Zn2Ti3O8 in No. 212 by r2SCANh → volume 11 Å³/atom
Ho3AlS6 in No. 146 by DFT-HSE06 (remark: 4f levels left out) → calculated least direct gap 3.38 eV
LT-TiPtGe, +1% biaxial strain in the (111) plane, other dimensions held by DFT-PBE → lowest optical phonon at the zone centre (negative if imaginary) 183.8 cm⁻¹
GdIr4B4 in P42/n by DFT-PBE → density 13.81 g/cm³, energy above competing phases -54 meV/atom, cohesive energy 7.01 eV/atom, states at Fermi level 0.25 per eV per atom
alpha-Mg by PET-OMAD-S (machine-learned potential) → volume 22 Å³/atom; vs lab value: volume = 23.24 Å³/atom (diffraction)
V2TaAsS6 in No. 8, atomically thin sheet, 1 layer by PBE+D3(BJ) → cleavage energy 0.5 J/m2
spinel CdRh2O4 by Boltzmann equation in r2SCAN → share of the lattice thermal conductivity that is tunnelling between modes at 300 K by the Boltzmann equation in r2SCAN 2 %, mean lattice thermal conductivity in r2SCAN at 300 K 25.2 W/(m K), ratio of the best direction's lattice thermal conductivity to the worst's at 300 K by the Boltzmann equation in r2SCAN 1.00, lattice thermal conductivity in its worst direction at 300 K by the Boltzmann equation in r2SCAN 25.24 W/(m K), mean width of the phonons, as a share of their frequency, at 300 K by the Boltzmann equation in r2SCAN 0.5 %
NiO(OH) in No. 14 by r2SCAN+U → density 5.15 g/cm³, energy above competing phases 28 meV/atom, states at Fermi level 0.11 per eV per atom; vs lab value: NiO(OH) (β): density = 4.6 g/cm³
LiRhGa2 in No. 225 by DFT-PBEsol → density of states within about 0.2 eV of the Fermi level 0.372 states/eV per atom, mean Fermi velocity 8.392 10⁵ m/s, shear modulus (Hill average) 42.49 GPa, Young's modulus (Hill average) 114.4 GPa, elastic constant C11 141.8 GPa, elastic constant C12 114.6 GPa
silver subfluoride (Ag2F), -1% uniaxial strain along [1-100] by DFT-PBEsol (remark: without LO-TO splitting) → top optical phonon 258 cm-1
Mn6CoAl3 in No. 166 by DFT-r2SCAN → shear modulus 53 GPa, Young's modulus 132 GPa
beta-ZrNCl by r2SCAN+rVV10 → density 4.50 g/cm³, energy above competing phases -194 meV/atom, cohesive energy 6.22 eV/atom
LuCuSe2 in No. 10 by r2SCAN+D4 → net moment 0.0 μB/atom
vulcanite (CuTe), atomically thin sheet, 2 layers by PBE+D3(BJ) → cleavage energy 0.6 J/m2
SnGe in P-3m1 by DFT-r2SCAN → volume 29 Å³/atom
PbCd(CO3)2 in No. 148 by DFT-r2SCAN → density 5.59 g/cm³, energy above competing phases 16 meV/atom, cohesive energy 5.10 eV/atom